Calculated properties

## rhombohedral BS
r2SCAN+rVV10 results
average atomic volume at room temperature: 13.88 A^3/atom
density at room temperature: 2.57 g/cm3
static bulk modulus: 33 GPa
volumetric elastic modulus at 0 K: 31 GPa
volumetric elastic modulus at room temperature: 30 GPa
heat capacity Cp at room temperature: 31.8 J/(mol K)
measured: bulk modulus = 42.2 GPa (rhombohedral r-BS, powder, 300 K, synchrotron X-ray diffraction in diamond anvil cell)